DFT results

compound  space group  system  theory  remark  result  measured
trigonal HfScN  P3m1  -  r²SCAN  -  states at the Fermi level 0.46 per eV per atom  -
Sc4Ni2In5  Pbam  -  r²SCAN  -  energy above competing phases 27 meV/atom  -
hexagonal CrAlCe3S7  P63  -  r²SCAN  -  energy of formation -1.96 eV/atom  -
orthorhombic MnNaOF2  Cmcm  -  r2SCAN+U  -  density 3.65 g/cm³; energy above competing phases 57 meV/atom  -
monoclinic SnCuLaSe3  P21/m  -  r2SCAN+rVV10  -  volume 25.9 Å³/atom  -
orthorhombic In2ZnBa5  Pbam  (010)-oriented surface, 7.1 Å thick  r²SCAN  -  work function 2.13 eV  -
monoclinic FeZnGe2O6  C2/c  -  r2SCAN+U  -  electrons per atom (filled shells, Ge 4p) 1.0; band centre from the valence band top (filled shells, Ge 4p) -6.43 eV; electrons per atom (filled shells, O 2p) 5.1; band centre from the valence band top (filled shells, O 2p) -4.78 eV  -
rhombohedral Al4InN5  R-3m  -  HSE  -  computed smallest direct gap 4.625 eV  Al0.8In0.2N (alloy, P63mc): band gap 4.44 eV (film, in the basal plane, 300 K, spectroscopic ellipsometry)
rhombohedral Au2Mg2LaGe2  R-3m  -  r²SCAN  -  mean Bader basin volume (La) 23.2 Å³; mean Bader basin volume (Mg) 6.1 Å³; mean Bader basin volume (Au) 29.0 Å³; mean Bader basin volume (Ge) 24.2 Å³  -
trigonal TmK3Sb2O6  P-3m1  -  r²SCAN  -  nearest neighbours (Sb–O) 1.93 Å; nearest neighbours (Tm–O) 2.22 Å; nearest neighbours (K–O) 2.84 Å  -
Pm-3m TmIn3(100) on P6/mmm ScB2(10-11)  -  -  r2SCAN+rVV10  -  work of separation 2.32 J/m²; shortest distance across 2.53 Å; contact potential -0.17 eV  -
orthorhombic Ni5Mn  Cmmm  constrained to the TaNi5 lattice  GGA-PBEsol  -  density of states within about 0.2 eV of the Fermi level 1.149 states/eV per atom; spin polarisation near the Fermi level -35.69 %; largest spin moment on one atom 3.266 μB  -
orthorhombic Ga8Ag3Ba3  Immm  -  r²SCAN  -  computed band gap 0.00 eV  -
YHf3Fe8  R3m  -  r2SCAN+SOC  -  magnetic anisotropy constant 0.98 MJ/m³; magnetic anisotropy energy 0.14 meV per magnetic atom; magnetic anisotropy field 2.6 T; magnetic hardness parameter 1.18; bound on the energy product 175 kJ/m³; spin magnetisation 0.94 T  -
tetragonal Hf3SiO8  I-42m  Hf_i center  r2SCAN with HSE06 band edges  further charges may be stable  zero phonon line (hole capture at charge +2) 3.41 eV; relaxation energy (hole capture at charge +2) 0.66 eV; mean phonon energy (hole capture at charge +2) 70 meV; lower bound on the Huang Rhys factor (hole capture at charge +2) 9.4; classical barrier to nonradiative capture (hole capture at charge +2) 2.89 eV; emission peak if radiative (hole capture at charge +2) 2.75 eV  -
monoclinic Ir2Ca2Si  C2/c  -  r²SCAN  -  volume 20.2 Å³/atom  volume 20.21 Å³/atom (diffraction)